- Ba3Ti2O7 in I4/mmm, electrons: HSE06+SOC highest power factor over relaxation time (300 K) 8.4 ×10¹⁰ W/(m K² s), highest power factor over relaxation time (600 K) 20 ×10¹⁰ W/(m K² s), highest power factor over relaxation time (900 K) 30 ×10¹⁰ W/(m K² s)
- AgNi<sub>2</sub>PdSc<sub>4</sub> in #166: r2SCAN meta-GGA field gradient Vzz (Ni) -0.04 ×10²¹ V/m², field gradient Vzz (Pd) 0.91 ×10²¹ V/m², field gradient's asymmetry (Pd) 0.00, quadrupole coupling size (Pd) 14.6 MHz, highest NQR line (Pd) 4.37 MHz, field gradient Vzz (Ag) -0.60 ×10²¹ V/m²
- CaO<sub>6</sub>TeV in #163: r2SCAN meta-GGA volume 13 Å³ per atom
- NaPbRhF6 in P42nm: r2SCAN meta-GGA energy above hull 42 meV/atom, cohesive energy 3.95 eV/atom, density 5.30 g/cm³, formation energy with spin-orbit coupling -2.286 eV/atom
- Pt3Au7 in Amm2: EAM (force field) (remark: without LO-TO splitting) highest zone-center phonon 135 cm⁻¹
- Mn2TeO6 in P42/mnm: r2SCAN+U shear modulus 74.2 GPa, Young's modulus 195 GPa, Poisson ratio 0.31, density 5.61 g/cm³, hydrostatic bulk modulus 169 GPa, universal anisotropy index 1.8; vs experiment: density 5.69 g/cm³ (trirutile, powder, 293 K, pycnometry)
- BaBiO3 in Pm-3m: r2SCAN meta-GGA formation energy -2.0 eV per atom
- SrCuNiF6 in C2, neutral Cu interstitial, 27-atom cell, from the pure elements: r2SCAN meta-GGA formation energy 1.7 eV
- cubic diamond (C): PBE+D3 volume 6 Å³ per atom; vs experiment: volume 5.67 Å³/atom (283 K, diffraction)
- As<sub>6</sub>La<sub>5</sub>Sr in #12: r2SCAN+rVV10 unscreened plasma energy of free electrons 2.39 eV, least unscreened plasma energy over polarisations 2.32 eV, lowest plasmon 10.44 eV, sunlight absorbed by an opaque piece 68 %, daylight through a 10 nm film 53 %, width of hyperbolic range 0.00 eV
- O<sub>6</sub>PbSnSr<sub>2</sub> in #14, under 12 GPa pressure: HSE06 hybrid DFT lowest optical phonon at the zone centre (negative if imaginary) 90.00 cm⁻¹
- Sn4S6SeTe in R3m, neutral S vacancy (site 2 of 2), 24-atom cell, from the pure elements: r2SCAN meta-GGA formation energy 1.6 eV
- Cu<sub>2</sub>NiSn<sub>4</sub> in #12: PET-OMat-S (machine-learned potential) (remark: without LO-TO splitting) highest zone-center phonon 219 cm⁻¹
- AlBaSi in #187: r2SCAN meta-GGA quadrupole coupling size (Al) 1.70 MHz, highest NQR line (Al) 0.511 MHz, field gradient Vzz (Si) 0.05 ×10²¹ V/m², field gradient's asymmetry (Si) 0.00
- Sb<sub>2</sub>Se<sub>3</sub> in #11, n-type conduction: r2SCAN+SOC (remark: The undoped crystal's own electrons and holes change the coefficient by 10 μV/K or more up to 10¹⁹ per cm³ at 600 K and up to 10¹⁹ at 900 K, and the second set's often at heavier doping and lower temperature too. Those values, of which some even have their sign reversed, hang on the gap, and on giving electrons and holes the same relaxation time. r2SCAN usually makes a gap too narrow. HSE06 gives these bands a gap of 0.42 eV) highest power factor over relaxation time (300 K) 8.2 ×10¹⁰ W/(m K² s), highest power factor over relaxation time (900 K) 41 ×10¹⁰ W/(m K² s)
- Y6C4Te in Cmcm: r2SCAN meta-GGA permittivity at 633 nm (ε1) 6.0, permittivity at 633 nm (ε2) 11
- AlN/In0.3125Al0.6875N on GaN(0001): HSE06+SOC electron barrier from the first layer into the second -1.616 eV, calculated first layer's gap 5.080 eV, calculated second layer's gap 2.908 eV
- MgMoRu<sub>2</sub> in #123: r2SCAN meta-GGA (remark: metallic, and in good metals electrons carry most of the heat) electronic thermal conductivity by Wiedemann Franz at 300 K 29 W/(m K), bulk over shear modulus 1.97, longitudinal sound speed 5.83 km/s, transverse sound speed 3.21 km/s, mean sound speed 3.58 km/s, Debye temperature 433 K, minimum lattice thermal conductivity 1.1 W/(m K)
- monoclinic TlHgPS4 in P21/m, No. 11: r2SCAN+rVV10 electron effective mass 0.58 electron masses
- F<sub>2</sub>OSn<sub>2</sub> in #12: r2SCAN and r2SCAN+rVV10 electronic permittivity 4.52, ionic permittivity 12.8, refractive index 2.13, birefringence 0.187, reflectance below the gap 0.130, electronic polarisability 11.6 Å³ per formula unit
- La2Ir5P2 in P4/mmm: r2SCAN meta-GGA nearest neighbours (Ir–P) 2.31 Å, nearest neighbours (La–Ir) 2.93 Å
- Ba2AgSi3 in Fddd, (010) surface, ending in Ag (out of AgSi2) over Si, 2 Si (out of AgSi2), 4 Ba, AgSi2, Si, Si, AgSi2 and 4 Ba: r2SCAN meta-GGA work function 3.9 eV
- Hg<sub>4</sub>S<sub>2</sub>SnTe<sub>3</sub> in #8: r2SCAN meta-GGA volume 29 Å³ per atom
- Al2Pd3Zn in P4/mmm: HSE06 hybrid DFT (remark: without LO-TO splitting) highest zone-center phonon 313 cm⁻¹
- IrNaO<sub>6</sub>Tl<sub>2</sub> in #146: r2SCAN meta-GGA states at Fermi level with spin-orbit coupling 0.13 per eV per atom
- AsCu<sub>3</sub>S<sub>4</sub> in #215, n-type conduction: r2SCAN+SOC (remark: The undoped crystal's own electrons and holes change the coefficient by 10 μV/K or more up to 10²¹ per cm³ at 300 K, up to 10²¹ at 600 K and up to 10²¹ at 900 K, and the second set's often at heavier doping and lower temperature too. Those values, of which some even have their sign reversed, hang on the overlap, and on giving electrons and holes the same relaxation time. r2SCAN can close a real gap. HSE06 gives these bands no gap) Seebeck coefficient at 900 K (doping 1e+18 per cm³) 43 μV/K, Seebeck coefficient at 900 K (doping 1e+19 per cm³) 43 μV/K, Seebeck coefficient at 900 K (doping 1e+20 per cm³) 42 μV/K, Seebeck coefficient at 900 K (doping 1e+21 per cm³) 22 μV/K
- Ag<sub>2</sub>S<sub>4</sub>SiSn in #31: r2SCAN+SOC undoped conductivity over relaxation time (a, 900 K) 0.00011 ×10¹⁸ per Ω m s, undoped conductivity over relaxation time (b, 900 K) 5.5e-05 ×10¹⁸ per Ω m s, undoped conductivity over relaxation time (c, 900 K) 5.8e-05 ×10¹⁸ per Ω m s
- AlHgO<sub>6</sub>ScSi in #5: r2SCAN meta-GGA bulk modulus 111 GPa
- Sr2GeSe4 in Ama2, holes: HSE06+SOC Seebeck coefficient at 300 K (doping 1e+18 per cm³) 560 μV/K, Seebeck coefficient at 300 K (doping 1e+19 per cm³) 366 μV/K, Seebeck coefficient at 300 K (doping 1e+20 per cm³) 198 μV/K, Seebeck coefficient at 300 K (doping 1e+21 per cm³) 70 μV/K
- KLaSiS4 in P21/m: r2SCAN+rVV10 field gradient Vzz (K) 0.79 ×10²¹ V/m², field gradient's asymmetry (K) 0.53, quadrupole coupling size (K) 1.16 MHz, highest NQR line (K) 0.606 MHz, field gradient Vzz (La) 8.70 ×10²¹ V/m², field gradient's asymmetry (La) 0.99
- MgAl2S4 in R-3m, interstitial H, in the growth that favours it most: r2SCAN+rVV10 with HSE06 band edges formation energy with Fermi level at valence band top (charge +1) 0.05 eV, formation energy with Fermi level at valence band top (charge -1) 2.84 eV
- AgCs<sub>4</sub>Cu<sub>3</sub> in #25: r2SCAN meta-GGA lowest optical phonon at the zone centre (negative if imaginary) 14.49 cm⁻¹